{"compound": "Ag2Cd", "space_group": "Cmcm, No. 63", "method": "r2SCAN meta-GGA", "V/N [Å³/atom]": 18.1}
{"compound": "orthorhombic SnCl2", "measured": "density = 3.9 g/cm³ (298 K), cohesive energy = 217 kcal/mol (298 K)", "method": "r2SCAN+rVV10", "density ρ [g/cc]": 3.64, "cohesion energy [eV/atom]": 3.22}
{"compound": "10^19.1 cm⁻³ Be-doped BP from growth at 1100 °C and anion share 0.7", "method": "r2SCAN", "base-10 logarithm of the hole concentration per cm³": 19.04, "log₁₀(compensating charge density/cm⁻³)": 13.03, "thermodynamic supersaturation [eV]": 0.132}
{"compound": "TiOsP", "space_group": "Pnma, No. 62", "method": "r2SCAN meta-GGA", "density ρ [g/cc]": 10.74, "decomposition energy ΔEd (compound minus competing phases) [meV atom⁻¹]": -57, "cohesion energy [eV/atom]": 6.33, "N(EF) [per eV per atom]": 0.60}
{"compound": "Sn3SeTe2", "space_group": "P-3m1, No. 164", "system": "(11-20) surface plane, 8.9 Å film", "method": "PET-OMAD-S (machine-learned potential)", "surface energy per unit area [J/m^2]": 0.30}
{"compound": "MoAl3", "space_group": "Pm-3m, No. 221", "method": "r2SCAN meta-GGA", "lowest zone-center optical phonon frequency (negative if imaginary) [cm-1]": 215.0}
{"compound": "Hg2Sn3S8", "space_group": "C2/m, No. 12", "method": "r2SCAN+rVV10", "total (electronic + ionic) dielectric constant": 15.9}
{"compound": "WIr2Cu", "space_group": "P4/mmm, No. 123", "method": "PET-MAD-S 1.6 (machine-learned potential)", "lowest zone-center optical phonon frequency (negative if imaginary) [cm-1]": 100.8}
{"compound": "KAuSe2", "space_group": "P4/mbm", "measured": "highest zone-centre phonon = 231 cm⁻¹ (far-infrared absorption)", "method": "r2SCAN+rVV10", "remark": "without LO-TO splitting", "maximum zone-center phonon frequency (no LO-TO splitting) [cm-1]": 227}
{"compound": "LuMg2In", "space_group": "P4/mmm, No. 123", "system": "no spin", "method": "r2SCAN meta-GGA", "density ρ [g/cc]": 6.05, "cohesion energy [eV/atom]": 2.82, "N(EF) [per eV per atom]": 0.48}
{"compound": "NbMo3S8", "space_group": "Imm2, No. 44", "method": "DFT (PBE)", "computed band gap [eV]": 0.00}
{"compound": "LaSc(BO3)2", "space_group": "R-3", "system": "no spin", "method": "r2SCAN meta-GGA", "density ρ [g/cc]": 4.24, "cohesion energy [eV/atom]": 7.03}
{"compound": "Nb3GaB4", "space_group": "P-6m2", "method": "anisotropic Eliashberg theory in PBEsol", "anisotropic Eliashberg Tc [K]": 0.3}
{"compound": "Rh3Cu", "space_group": "P-6m2, No. 187", "method": "DFT (PBEsol)", "enthalpy of formation [eV/atom]": 0.08}
{"compound": "half-Heusler VCoSn", "method": "PET-OMat-S (machine-learned potential)", "V/N [Å³/atom]": 16.3}
{"compound": "Tl2MoBr4", "space_group": "P4/mmm, No. 123", "method": "r2SCAN+U", "density ρ [g/cc]": 5.45, "decomposition energy ΔEd (compound minus competing phases) [meV atom⁻¹]": 35}
{"compound": "PdSe2I2Br4", "space_group": "P-1, No. 2", "method": "r2SCAN+rVV10", "density ρ [g/cc]": 4.79, "decomposition energy ΔEd (compound minus competing phases) [meV atom⁻¹]": 25, "cohesion energy [eV/atom]": 2.26}
{"compound": "Ho3Hg", "space_group": "Pm, No. 6", "method": "r2SCAN meta-GGA", "remark": "4f levels left out", "computed band gap [eV]": 0.00}
{"compound": "Ba2InSbSe5", "space_group": "Cmc21, No. 36", "method": "HSE06 hybrid DFT", "computed minimum direct band gap [eV]": 2.03}
{"compound": "CoNi2Cu", "space_group": "P-6m2, No. 187", "method": "PET-OMat-S (machine-learned potential)", "bulk modulus K [GPa]": 181}
{"compound": "CaGe2", "space_group": "I4/mmm, No. 139", "method": "r2SCAN meta-GGA", "enthalpy of formation [eV/atom]": -0.20}
{"compound": "Cs3CuO4", "space_group": "I-42m, No. 121", "method": "r2SCAN meta-GGA", "V/N [Å³/atom]": 23.8}
{"compound": "RbKSe3", "space_group": "Cmc21, No. 36", "method": "r2SCAN+rVV10", "magnetization M [μ_B/atom]": 0.00}
{"compound": "NaSnN", "space_group": "P63mc, No. 186", "method": "PET-OMAD-S (machine-learned potential)", "remark": "without LO-TO splitting", "maximum zone-center phonon frequency (no LO-TO splitting) [cm-1]": 533}
{"compound": "AlBPSb", "space_group": "P3m1, No. 156", "method": "LAK", "enthalpy of formation [eV/atom]": -0.15}
{"compound": "BaFe2S3", "space_group": "Cmcm, No. 63", "measured": "ordered moment = 1.29 μB (orthorhombic Cmcm spin ladder, for Fe, neutron diffraction)", "method": "r2SCAN+rVV10", "highest magnetic moment on any atom [μB]": 3.08, "μ0M [T]": 0.00, "energy advantage of parallel spin alignment over the best alternative arrangement [meV per magnetic atom]": -210}
{"compound": "LiCaPO4", "space_group": "I-4, No. 82", "method": "a hybrid's calculation of manganese's light (HSE06 ΔSCF on r2SCAN+U's structure, scaled to measurement)", "emission energy Eem of Mn²⁺ [eV]": 2.21}
{"compound": "SrHgO2", "space_group": "R-3m, No. 166", "system": "on the lattice of BaHgO2", "method": "HSE06@PBE", "computed band gap [eV]": 3.66}
{"compound": "RhAu3Sn4", "space_group": "P2/m", "method": "r2SCAN+rVV10, from the optical spectrum", "plasma frequency of the Drude term [eV]": 5.88}
{"compound": "Ce(CO3)F", "space_group": "P-62m, No. 189", "measured": "Ce(CO3)F (P-62c): volume = 12.07 Å³/atom (diffraction)", "method": "r2SCAN meta-GGA", "V/N [Å³/atom]": 12.2}
{"compound": "WCu", "space_group": "P4/nmm", "method": "DFT (PBEsol)", "elastic stiffness constant C13 [GPa]": 152.1, "elastic stiffness constant C33 [GPa]": 373.2, "elastic stiffness constant C44 [GPa]": 48.94, "ν_VRH": 0.360, "polycrystalline P-wave velocity [km s⁻¹]": 4.649, "transverse acoustic velocity vT in polycrystalline form [km s⁻¹]": 2.173}
{"compound": "RhCo2", "space_group": "P-3m1, No. 164", "system": "(10-10) surface plane, 8.9 Å film", "method": "DFT (PBEsol)", "electronic density of states near the Fermi level (within about 0.2 eV) [states/eV per atom]": 1.240, "spin polarization P close to the Fermi level [%]": -27.28, "maximum local spin moment [μB]": 1.882}